DFT results

[r2SCAN] TiRh4CdIn2 [I4/mmm]: mean energy of a set of vacancies = 1.20 eV
[r2SCAN with HSE06 band edges] Li5TlO4 [P42/nmc], Tl on Li's site, site 8f at 0.12 0.88 0.25, in the growth that favours it most (remark: further charges may be stable): formation energy with Fermi level at valence band top (charge +2) = -2.70 eV, formation energy with Fermi level at valence band top (charge 0) = 1.75 eV
[r2SCAN+rVV10 and r2SCAN] SbSiSe3 [R-3]: mean longitudinal polar phonon = 21 meV
[r2SCAN+rVV10 with HSE06 band edges] Sr5P8 [C2/m], Si_P center, 4i site, fractional coordinates 0.45, 0, 0.34, growth regime where this defect forms most readily (remark: further charges may be stable): formation energy with Fermi level at valence band top (charge +1) = 0.37 eV, formation energy with Fermi level at valence band top (charge -1) = 0.84 eV
[r2SCAN+D3(BJ)] beta-InSe, Ga_In center, substituted fraction x = 1/16: substitution energy = 0.10 eV
[r2SCAN+rVV10 shifted to the HSE06 gap] TlBaNpS4 [I4mm]: calculated onset above band gap = 0.05 eV, onset of direct absorption at 10 per μm = 1.77 eV, direct absorption at 589 nm = 17 per μm, efficiency of an ideal solar cell 0.5 μm thick by direct absorption = 30.6 %
[MS-B86bl] NbWMo6 [P4/mmm]: density of states within about 0.2 eV of the Fermi level = 0.498 states/eV per atom
[r2SCAN+U] RbNiPuBr6 [P-31c]: electrons per atom (filled shells, Rb 4p) = 6.0, band centre from the valence band top (filled shells, Rb 4p) = -10.08 eV, electrons per atom (filled shells, Ni 3d) = 8.3, band centre from the valence band top (filled shells, Ni 3d) = -4.01 eV, electrons per atom (filled shells, Pu 6d) = 1.8, electrons per atom (filled shells, Pu 5f) = 5.2
[r2SCAN+rVV10] Y3ScSb4 [P2/c]: mean Bader basin volume (Y) = 16.7 Å³, mean Bader basin volume (Sc) = 12.7 Å³, mean Bader basin volume (Sb) = 41.3 Å³
[r2SCAN] ScMgZn6 [Amm2]: states at the Fermi level per eV per atom of its element (Sc 3d) = 1.20, states at the Fermi level per eV per atom of its element (Zn 3d) = 0.008
[r2SCAN] ScFe3C [Pm-3m]: volume = 12.0 Å³ per atom
[r2SCAN] Zn(OH)F [Pnma]: bulk modulus = 80 GPa
[r2SCAN] InBi [P4/nmm]: resistivity at 300 K = 49.0 μΩ cm [measured: resistivity = 100 μΩ cm]
[r2SCAN] chalcopyrite ZnSnN2 [I-42d], for T = 600 K: lattice thermal conductivity within one 100 nm grain (a) = 12 W/(m K), lattice thermal conductivity within one 100 nm grain (b) = 12 W/(m K), lattice thermal conductivity within one 100 nm grain (c) = 12 W/(m K)
[r2SCAN+rVV10] Sr2OBr2 [Ibam]: mean Bader basin volume (Sr) = 19.3 Å³, mean Bader basin volume (O) = 17.2 Å³, mean Bader basin volume (Br) = 39.3 Å³
[r2SCAN] Sc5MgIn6 [Immm]: shear modulus = 41.4 GPa, Young's modulus = 104 GPa, Poisson ratio = 0.25, density = 5.85 g/cm³, hydrostatic bulk modulus = 69.2 GPa, universal anisotropy index = 0.32
[r2SCAN+rVV10] cubic ZrO2(110) grown on tetragonal SrMoO4(101): work of separation = 1.18 J/m², shortest distance across = 2.24 Å, interface dipole = 0.874 eV
[r2SCAN] PdTaF6 [I4/mmm]: Curie Weiss temperature = -7.0 K
[r2SCAN+rVV10] rocksalt InP: volume = 20.5 Å³ per atom [measured: InP (F-43m): volume = 25.41 Å³/atom (diffraction)]
[r2SCAN+rVV10 with HSE06 band edges] beta-PbO, Li_i center, under the most favorable growth conditions for the defect: formation energy with Fermi level in mid gap = 0.93 eV
[PBEsol] VZnGa [P63/mmc]: volume = 13.8 Å³ per atom
[HSE12s] NbPd2 [Immm], at 12 GPa: volume = 14.6 Å³ per atom
[G0W0 with spin-orbit coupling] ordered CdSe0.5S0.5 [R3m]: calculated band gap = 1.79 eV
[r2SCAN] YAgAu4Al2 [R-3m]: field gradient Vzz (Ag) = 0.98 ×10²¹ V/m², field gradient's asymmetry (Ag) = 0.00, field gradient Vzz (Al) = 2.38 ×10²¹ V/m², field gradient's asymmetry (Al) = 0.00, quadrupole coupling size (Al) = 8.43 MHz, highest NQR line (Al) = 2.53 MHz
[HSE06] ScPtCu [I4mm]: density of states within about 0.2 eV of the Fermi level = 0.420 states/eV per atom, mean Fermi velocity = 5.375 10⁵ m/s
[r2SCAN] Nb3Mn2FeC [Fd-3m]: bulk modulus = 177 GPa
[HSE06] BaGeO [R-3m]: volume = 27.4 Å³ per atom
[HSE06] AcCuOTe [P4/nmm], +2% biaxial strain in the (001) plane, other dimensions held: calculated smallest direct gap = 2.222 eV
[r2SCAN+rVV10] GeAs [R3m]: nearest neighbours (Ge–As) = 2.45 Å
[r2SCAN+rVV10] Rb2HoGaI6 [R-3]: nearest neighbours (Ho–I) = 3.00 Å, nearest neighbours (Ga–I) = 3.19 Å, nearest neighbours (Rb–I) = 3.64 Å
[EAM (force field)] FeNi8Cu2 [C2/m] (remark: without LO-TO splitting): top optical phonon = 298 cm⁻¹
[r2SCAN] SrYGa3 [Cmcm]: resistivity times mean free path along worst axis = 80.3 ×10⁻¹⁶ Ω m²